Computed values

AgCuGaInTe4 (I-4) by r2SCAN+rVV10 => energy above hull (E_hull) 5 meV per atom, cohesive energy Ec 3.19 eV per atom, mass density 6.00 g/cc, ΔEf with SOC -0.310 eV per atom
CoCs3O3 (Cmcm) by r2SCAN+U+rVV10 => energy above hull (E_hull) 0.0 meV per atom, mass density 4.90 g/cc
AgI4In2Li (P2/m) by r2SCAN+rVV10 => energy above hull (E_hull) 79 meV per atom, cohesive energy Ec 2.60 eV per atom, mass density 5.28 g/cc, ΔEf with SOC -0.601 eV per atom
C24H19NO5S (P1) by r2SCAN+rVV10 => energy above hull (E_hull) 296 meV per atom, cohesive energy Ec 5.13 eV per atom, mass density 1.50 g/cc
C12H8CdN4O2 (P2_1/c) by r2SCAN+rVV10 => energy above hull (E_hull) 232 meV per atom, cohesive energy Ec 5.20 eV per atom, mass density 2.02 g/cc
F6NaRb2Yb (R-3) by r2SCAN => energy above hull (E_hull) 0.0 meV per atom, cohesive energy Ec 4.46 eV per atom, mass density 4.73 g/cc, ΔEf with SOC -3.480 eV per atom
C10H10Cl3MnN2O (P-1) by r2SCAN+rVV10 => energy above hull (E_hull) 205 meV per atom, cohesive energy Ec 4.81 eV per atom, mass density 1.86 g/cc
BiCrNbO6 (Cmm2) by r2SCAN+U => energy above hull (E_hull) 120 meV per atom, mass density 6.81 g/cc, ΔEf with SOC -2.119 eV per atom
ordered Cs0.5Rb0.5SnAs (P3m1) by r2SCAN+rVV10 => energy above hull (E_hull) 5 meV per atom, cohesive energy Ec 2.94 eV per atom, mass density 4.91 g/cc, ΔEf with SOC -0.495 eV per atom
LaMgFe2O6 (P1) by r2SCAN+U => energy above hull (E_hull) 110 meV per atom, mass density 5.56 g/cc
IO4PbTc (C2/m) by r2SCAN+rVV10 => energy above hull (E_hull) 44 meV per atom, cohesive energy Ec 4.55 eV per atom, mass density 5.22 g/cc, ΔEf with SOC -1.281 eV per atom
AgCuF6Ru (P4_2nm) by r2SCAN => energy above hull (E_hull) 77 meV per atom, cohesive energy Ec 3.68 eV per atom, mass density 5.24 g/cc
LaGd3Cr4O12 (Pm) by r2SCAN+U => energy above hull (E_hull) 7 meV per atom, mass density 7.38 g/cc
CaCl5InPb (C2/c) by r2SCAN+rVV10 => energy above hull (E_hull) 99 meV per atom, cohesive energy Ec 3.57 eV per atom, mass density 3.49 g/cc, ΔEf with SOC -1.716 eV per atom
Cl6Cs2KTl (Fm-3m) by r2SCAN+rVV10 => energy above hull (E_hull) 13 meV per atom, cohesive energy Ec 3.11 eV per atom, mass density 3.62 g/cc, ΔEf with SOC -1.827 eV per atom
Br4SnV (P2/m) by r2SCAN+U+rVV10 => energy above hull (E_hull) 53 meV per atom, mass density 4.56 g/cc, ΔEf with SOC -0.959 eV per atom
O12TiTl2W3 (R-3m) by r2SCAN => energy above hull (E_hull) 26 meV per atom, cohesive energy Ec 5.99 eV per atom, mass density 7.43 g/cc, ΔEf with SOC -2.247 eV per atom
Ba6Sr2Pd (Fm-3m) by r2SCAN => energy above hull (E_hull) 16 meV per atom, cohesive energy Ec 2.37 eV per atom, mass density 3.47 g/cc
CIPS (CuInP2S6) (Cc) by r2SCAN+rVV10 => energy above hull (E_hull) 1 meV per atom, cohesive energy Ec 3.69 eV per atom, mass density 3.41 g/cc
sodium tungstate (Na2WO4) (Fd-3m) by r2SCAN => energy above hull (E_hull) 0.0 meV per atom, cohesive energy Ec 5.41 eV per atom, mass density 5.20 g/cc, ΔEf with SOC -2.332 eV per atom; vs measured: formation enthalpy = -1545 kJ/mol (reaction calorimetry)
C5H4Cl2N2O (Pna2_1) by r2SCAN+rVV10 => energy above hull (E_hull) 336 meV per atom, cohesive energy Ec 4.64 eV per atom, mass density 1.78 g/cc
RbLiZn2O3 (P42/mnm) by r2SCAN => energy above hull (E_hull) 0.0 meV per atom, cohesive energy Ec 3.65 eV per atom, mass density 4.96 g/cc
NaPuH2Br8 (P-1) by r2SCAN+rVV10 => energy above hull (E_hull) 48 meV per atom, cohesive energy Ec 2.78 eV per atom, mass density 4.28 g/cc, ΔEf with SOC -1.022 eV per atom
pyrochlore dysprosium ruthenate by r2SCAN (remark: 4f levels left out) => energy above hull (E_hull) 0.0 meV per atom, mass density 8.15 g/cc, total magnetic moment μ_tot excluding 4f electrons 0.00 μB per formula unit
C15H16O2S2 (P-1) by r2SCAN+rVV10 => energy above hull (E_hull) 165 meV per atom, cohesive energy Ec 4.84 eV per atom, mass density 1.47 g/cc
Ba2Bi2Se5 (P-3m1) by r2SCAN+rVV10 => energy above hull (E_hull) 97 meV per atom, cohesive energy Ec 3.81 eV per atom, mass density 6.30 g/cc, ΔEf with SOC -1.187 eV per atom
C6H4F2O (P212121) by r2SCAN+rVV10 => energy above hull (E_hull) 311 meV per atom, cohesive energy Ec 5.11 eV per atom, mass density 1.71 g/cc
elpasolite Cl6Cs2DyNa by r2SCAN+rVV10 (remark: 4f levels left out) => energy above hull (E_hull) 0.0 meV per atom, mass density 3.67 g/cc
O8PuSe2Sr (P-1) by r2SCAN+U => energy above hull (E_hull) 69 meV per atom, mass density 5.14 g/cc
As2Cs2O5 (P1) by r2SCAN => energy above hull (E_hull) 42 meV per atom, cohesive energy Ec 4.00 eV per atom, mass density 4.43 g/cc
KPSr (Pnma) by r2SCAN+rVV10 => energy above hull (E_hull) 27 meV per atom, cohesive energy Ec 3.04 eV per atom, mass density 2.61 g/cc
As2BaCeO8 (P-3) by r2SCAN => energy above hull (E_hull) 35 meV per atom, cohesive energy Ec 5.20 eV per atom, mass density 4.55 g/cc